First-principles data

Within DFT (r2SCAN), B2 ZnY (Pm-3m) is found to have a 11 component of the elastic stiffness tensor in Voigt notation of 99.6 GPa, a 12 component of the elastic stiffness tensor in Voigt notation of 48.7 GPa and a 44 component of the elastic stiffness tensor in Voigt notation of 48.9 GPa. Experiment gives it a C11 of 94 GPa, a C12 of 46.5 GPa (single crystal, single-crystal measurement) and a C44 of 47.3 GPa (single crystal, single-crystal measurement).